Q: What does rVV10 give for Cd substituting for Si in CdI2-type SiS2 (P-3m1) (1-in-9 replacement)?
A: The substitution energy E_sub is 2.37 eV.

Q: What does r²SCAN give for triclinic Pr2MoTe4O14 (P-1) (remark: 4f levels left out)?
A: The energy above the ground-state hull is 0.0 meV per atom, the calculated density is 5.38 g/cc and the formation enthalpy with spin-orbit coupling is -1.976 eV/atom.

Q: What does r²SCAN+rVV10 with HSE06 band edges give for Pm-3m SrTiO3(110) on I4/mmm Bi2O2Se(103)?
A: The ΔEv (SrTiO3 relative to Bi2O2Se) is -1.68 eV.

Task: estimate the r²SCAN result for half-Heusler NbRhSn (remark: signs depend on the cell's orientation).
Answer: e14 coefficient -0.87 C m⁻²

Q: What does r²SCAN give for monoclinic Ca2CeZrN4 (P2/m)?
A: The energy above the ground-state hull is 22 meV per atom, the atomisation energy per atom is 5.75 eV/atom and the calculated density is 5.28 g/cc.

Task: estimate the rVV10 result for urea (CH4N2O) (external pressure of 2 GPa) (remark: without LO-TO splitting).
Answer: top zone-centre optical mode 3468 cm-1
As measured, CH4N2O (P-421m) has a highest zone-centre phonon of 3453 cm⁻¹ (film, FTIR transmission).

Q: What does HSEsol give for the hexagonal CaAu3Zn3 (11-20) surface (P63/m) (8.3 Å thick film) (remark: doubtful)?
A: The density of states within about 0.2 eV of the Fermi energy is 0.271 states/eV per atom.

Q: What does r²SCAN give for orthorhombic La3BO3N2 (Pnma)?
A: The highest polar LO phonon frequency is 1191 cm-1.

Q: What does r²SCAN give for orthorhombic Rb2LiVO4 (Cmc21)?
A: The powder d_eff is 1.61 pm/V, the largest nonlinear optical coefficient d with fundamental and second harmonic polarised in the same direction is 2.67 pm/V and the Miller's delta is 0.293 pm/V.

Task: estimate the optB86b-vdW result for tetragonal Ba7O6 (I4/mmm).
Answer: net magnetization 0.00 μ_B/atom

Task: estimate the MACE-MPA-0 (machine-learned potential) result for hexagonal Fe3InSn2 (P6/mmm) (remark: not the ground state; without LO-TO splitting).
Answer: top zone-centre optical mode 178 cm-1

Task: estimate the r²SCAN+rVV10 result for Fm-3m BaO(100) on P4mm BaTiO3(100).
Answer: work of separation 3.09 J m-2, minimum atom–atom distance between film and substrate 1.95 Å and interface dipole potential step ΔV -3.05 eV

Q: What does r²SCAN+rVV10 with HSE06 band edges give for orthorhombic strontium bismuth tantalate (110) on top of rhombohedral molybdenum disulfide (0001)?
A: The ΔEv (SrBi2Ta2O9 relative to MoS2) is -1.44 eV and the ΔEc (SrBi2Ta2O9 relative to MoS2) is 0.88 eV.

Task: estimate the HSE result for the triclinic C12H12BN8Tl (-111) surface (P-1) (terminated by N (out of C2N2H) over H (out of C2H), CH (out of CH2), C, H, H (out of CH2), 2 H, 2 C (out of C2H), C2NH (out of C2N2H) and N, from the bulk band edges).
Answer: conduction band minimum below the vacuum level 1.72 eV

Task: estimate the r²SCAN+rVV10 result for triclinic C16H10ClNO2 (P-1).
Answer: enthalpy of formation -0.10 eV/atom

Task: estimate the GGA-PBEsol result for hexagonal ZnTe (P63mc) (+1.5% (10-10) biaxial strain) (remark: without LO-TO splitting).
Answer: top zone-centre optical mode 179 cm-1
Experimentally, unstrained ZnTe (zinc blende, F-43m) has a highest zone-centre phonon of 177 cm⁻¹ (single crystal, 300 K, off-resonance Raman).